Tl₂MnF₆ (space group P4/nmm) was studied in r²SCAN+U, where its density equals 6.14 g/cm³.
Within r²SCAN, epsilon-ZrH₂ (space group I4/mmm) (at p = 8 GPa) is found to have a phonon-limited resistivity at 300 K of 11.6 μΩ cm.
Nb₂BiH₂Te (space group R3m) was studied in GGA-PBE, where its density equals 7.64 g/cm³, its energy above competing phases equals 84 meV/atom, its cohesive energy equals 4.09 eV/atom and its states at Fermi level equals 0.43 per eV per atom.
KMgBi (space group P4/nmm) was studied in revTPSS, where its calculated band gap equals 0.55 eV. Measurements on it find a band gap of 0.02 eV (single crystal, 5.2 K, scanning tunnelling spectroscopy).
Within HSE06+D3, SiI₃ (space group R3̄) is found to have a calculated least direct gap of 3.80 eV and a density of 4.36 g/cm³.
Within GGA-PBEsol, TiNiSb (space group F4̄3m) (remark: without LO-TO splitting) is found to have a highest zone-center phonon of 227 cm⁻¹.
Within r²SCAN+rVV10, HgZnTe₂ (space group I4̄2d) is found to have a bulk modulus of 48 GPa.
Within r²SCAN+rVV10, Ca₄BiBr₅ (space group C2/m) is found to have a density of 3.86 g/cm³ and a cohesive energy of 3.86 eV/atom.
Within GGA-PBEsol, YScAlN₃ (space group P3m1) ((0001) in-plane biaxial strain of -3%, no out-of-plane cell relaxation) is found to have a mean distance to the nearest neighbour of 2.162 Å, a shortest distance from N to its first shell of neighbours of 2.090 Å and a longest distance from N to its first shell of neighbours of 2.305 Å.
Within r²SCAN+rVV10, LiTaSiO₅ (space group P2₁/c) is found to have a volume of 11.8 Å³ per atom. In the lab, it shows a volume of 11.91 Å³/atom (diffraction).
RbCN (space group Imm2) (compare: mixture) was studied in GGA-PBE, where its band gap in PBE equals 5.42 eV.
L12 PdCu₃ (-0.8% equibiaxial strain in (001)) was studied in GGA-PBEsol, where its resistivity times mean free path, ρλ (along c) equals 7.913 10⁻¹⁶ Ω m², its energy relative to the unstrained cell equals 0.849 meV/atom and its mean in-plane stress, positive in tension equals -1.428 GPa.